## RbTaF6 in Fm-3m, +1% uniaxial strain along [001]
SG4 results
average volume per atom: 27 A^3/atom

## orthorhombic Pd₃IrBa₈ in C222, #21
r2SCAN meta-GGA results
average volume per atom: 45 A^3/atom

## tetragonal SnAg₂MgSe₄ in I4̄2m, #121, -0.5% biaxial strain in the (100) plane
SevenNet-l3i5+D3(BJ) (machine-learned potential) results
average volume per atom: 27 A^3/atom

## monoclinic Mg₂PbGe₃Sn₂Se₈ in C2/m, #12
PET-OMat-S (machine-learned potential) results
average volume per atom: 25 A^3/atom

## monoclinic AlZnAgSe₃ in Cc, #9
r2SCAN meta-GGA results
average volume per atom: 24 A^3/atom

## orthorhombic W₃Ta₂N₅ in Amm2, #38, at 2.5 GPa
DFT (PBEsol) results
average volume per atom: 10 A^3/atom

## C10H10F6IN2P in C2/m
PET-OMAD-S+D3(BJ) (machine-learned potential) results
average volume per atom: 11 A^3/atom
measured: volume = 12.43 Å³/atom (170 K, diffraction)

## tetragonal VCu₂NaS₄ in P4̄2m, #111
HSE06 hybrid DFT results
average volume per atom: 25 A^3/atom

## tetragonal YLiS₂ in I4₁/amd, #141
mBEEF results
average volume per atom: 21 A^3/atom

## tetragonal SrNaCl₄ in I4₁/amd, #141
r2SCAN meta-GGA results
average volume per atom: 27 A^3/atom

## tetragonal ZrHf₃O₈ in P4̄m2, #115, -1.5% biaxial strain in the (100) plane
DFT-LDA results
average volume per atom: 10 A^3/atom

## PbCuOSe in P4/nmm
r2SCAN meta-GGA results
average volume per atom: 20 A^3/atom

## cubic Mn₂NiSe₄ in Fd3̄m, #227
r2SCAN meta-GGA results
average volume per atom: 20 A^3/atom

## trigonal TaTi₂C₃ in P3̄m1, #164
r2SCAN meta-GGA results
average volume per atom: 10 A^3/atom

## monoclinic MgCa₂Sr₈ in C2/m, #12
r2SCAN meta-GGA results
average volume per atom: 51 A^3/atom

## orthorhombic NiGe in Pnma, +1% uniaxial strain along [001]
PET-OMAD-S (machine-learned potential) results
average volume per atom: 13 A^3/atom
measured: unstrained NiGe (Pnma): volume = 13.40 Å³/atom (diffraction)

## monoclinic Ga₂Mg₈Ge in C2/m, #12
r2SCAN meta-GGA results
average volume per atom: 21 A^3/atom

## C16H28N10NiO10 in P-1
r2SCAN+rVV10 results
average volume per atom: 9 A^3/atom

## YSe2S in Cmcm
r2SCAN+rVV10 results
average volume per atom: 22 A^3/atom

## monoclinic PtNi₂S₆ in C2/m, #12
r2SCAN+rVV10 results
average volume per atom: 18 A^3/atom